Computed values

crystal & symmetry & case & measured & method & result \\
\hline
Lu$_{3}$H$_{2}$Te$_{3}$F & P$\bar{6}$m2, hexagonal & - & - & r2SCAN+rVV10 & magnetic moment 0.00 μB/atom \\
TlGeI3 & R3c & - & - & DFT-r2SCAN & density 5.09 g/cm³; energy above competing phases 26 meV/atom; cohesive energy 2.41 eV/atom \\
TlGa(BO$_{3}$)$_{2}$ & P312, trigonal & - & - & DFT-r2SCAN & volume 10.1 Å³/atom \\
ThNb2O6 & C2/m & - & - & DFT-r2SCAN & volume 14.1 Å³/atom \\
P$_{4}$N$_{3}$Cl$_{11}$ & P1, triclinic & - & - & DFT-r2SCAN & lattice energy 57.7 kJ/mol \\
B2 RuAl & - & - & volume 13.39 Å³/atom (diffraction) & optB88-vdW & volume 13.5 Å³/atom \\
HgPt$_{4}$S$_{5}$ & C2/c, monoclinic & start: r²SCAN & - & GW (G0W0 from r2SCAN) & calculated band gap 1.80 eV \\
CoCl$_{2}$ & Pnnm, orthorhombic & - & CoCl2 (CdCl2 type, R-3m): density 3.356 g/cm³; CoCl2 (R-3m): cohesive energy 3.47 eV per atom & r2SCAN+rVV10 & density 3.71 g/cm³; energy above competing phases 32 meV/atom; cohesive energy 3.58 eV/atom \\
PtGe$_{2}$ & Fm$\bar{3}$m, cubic & - & - & DFT-r2SCAN & share of sunlight that a flat surface absorbs 39 %; plasmonic quality −ε1/ε2 at 300 nm 0.11; reflectance at 300 nm 46 %; transmittance of daylight through a film 10 nm thick 20 %; contrast of the reflectance between polarisations at 300 nm 0 points; ratio of the second-greatest to the greatest of the three principal plasma energies 1 \\
Rb$_{2}$TlTaS$_{4}$ & Ama2, orthorhombic & - & - & r2SCAN+rVV10 & density 4.68 g/cm³; cohesive energy 4.32 eV/atom \\
Li$_{5}$Cr$_{3}$O$_{8}$ & F222, orthorhombic & - & - & r2SCAN+U & largest atomic moment 2.11 μB; magnetisation 0.61 T; size of the spin polarisation at Fermi level 100 % \\
BaAlSiN$_{3}$ & Cc, monoclinic & - & - & DFT-r2SCAN & formation energy -1.39 eV/atom \\
LaCu3Ga4O12 & C2/m & - & - & DFT-r2SCAN & energy above competing phases 48 meV/atom \\
MgS$_{2}$ & Pnnm, orthorhombic & - & - & DFT-r2SCAN & density 2.52 g/cm³; energy above competing phases 43 meV/atom; cohesive energy 3.61 eV/atom \\
LiAsSe & P2/c, monoclinic & - & - & DFT-r2SCAN & formation energy -0.72 eV/atom \\
CaBe$_{2}$CS (11$\bar{2}$0) & P3m1, trigonal & d$_{slab}$ = 6.9 Å & - & DFT-PBE & surface energy 0.55 J/m2 \\